With PBEsol, we obtain for rock-salt NbC [Fm-3m] (-0.8% biaxial strain in the (001) plane) an average volume per atom of 10.9 Å^3/atom. Measurements on unstrained NbC (Fm-3m) find a volume of 11.16 Å³/atom (diffraction).
Calculations on B2 O7 Si2 [No. 162] with r²SCAN yield an average volume per atom of 8.8 Å^3/atom.
Calculations on Cs3Li3BiSb [R3m] with r²SCAN yield an average volume per atom of 41.0 Å^3/atom.
With PBEsol, we obtain for Ca3 La1 [No. 221] an average volume per atom of 39.4 Å^3/atom.
Calculations on palladium(II) chloride [No. 15] with r2SCAN+rVV10 yield an average volume per atom of 23.0 Å^3/atom. Experimentally, PdCl2 (Pnnm) has a volume of 23.33 Å³/atom (diffraction).
Calculations on monoclinic strontium aluminate with PBE0 yield an average volume per atom of 13.7 Å^3/atom. In experiments on it, the volume is 13.71 Å³/atom (diffraction).
Calculations on RbScS2 [R-3m] with r²SCAN yield an average volume per atom of 24.3 Å^3/atom. In experiments on it, the volume is 23.98 Å³/atom (293 K, diffraction).
With PBEsol, we obtain for Li2 O4 Zn3 [No. 115] an average volume per atom of 10.5 Å^3/atom.
Calculations on wurtzite BeO [P63mc] (at 6 GPa) with PET-OMAD-S (machine-learned potential) yield an average volume per atom of 6.7 Å^3/atom. Experimentally, BeO (P63mc) at ambient pressure has a volume of 6.90 Å³/atom (diffraction).
With r²SCAN, we obtain for BaLaBiSeS3 [Pnma] an average volume per atom of 28.0 Å^3/atom.
Calculations on Hg1 K2 O2 [No. 139] with LDA yield an average volume per atom of 19.6 Å^3/atom. Measurements on it find a volume of 21.42 Å³/atom (diffraction).
Calculations on rocksalt lithium hydride with PBE yield an average volume per atom of 8.0 Å^3/atom. Measurements on it find a volume of 8.16 Å³/atom (diffraction).
With r²SCAN, we obtain for Cu1 Ni1 O2 [No. 15] an average volume per atom of 9.4 Å^3/atom.
Calculations on Ba(OH)2·H2O [No. 8] with r2SCAN+rVV10 yield an average volume per atom of 11.0 Å^3/atom.
Calculations on Ti2Nb4HgZn [Pmmm] with r²SCAN yield an average volume per atom of 17.4 Å^3/atom.
With r²SCAN, we obtain for Bi2 O6 Zn1 Zr1 [No. 146] an average volume per atom of 13.8 Å^3/atom.
Calculations on zinc metasilicate [No. 167] with PBEsol yield an average volume per atom of 10.6 Å^3/atom. Experimentally, ZnSiO3 (C2/c) has a volume of 11.05 Å³/atom (diffraction).
With r²SCAN, we obtain for lead sulfide [No. 11] an average volume per atom of 47.2 Å^3/atom. In the lab, PbS (Fm-3m) shows a volume of 25.91 Å³/atom (150 K, diffraction).
Calculations on TiVSb [I4/mmm] with PBE yield an average volume per atom of 18.0 Å^3/atom.
Calculations on Al1 B1 H6 [No. 50] with r2SCAN+D4 yield an average volume per atom of 7.1 Å^3/atom.
Calculations on ordered Mo0.5W0.5B2 [No. 164] (4 + 4 superlattice) with PBEsol yield an average volume per atom of 9.1 Å^3/atom.
With r2SCAN+rVV10, we obtain for SnI2 [P42/mmc] an average volume per atom of 42.1 Å^3/atom.
With r²SCAN, we obtain for Li1 O3 Ru1 [No. 182] an average volume per atom of 9.0 Å^3/atom.
Calculations on O4 Sr1 Tl2 [No. 62] with r²SCAN yield an average volume per atom of 14.5 Å^3/atom. Experiment gives it a volume of 14.27 Å³/atom (diffraction).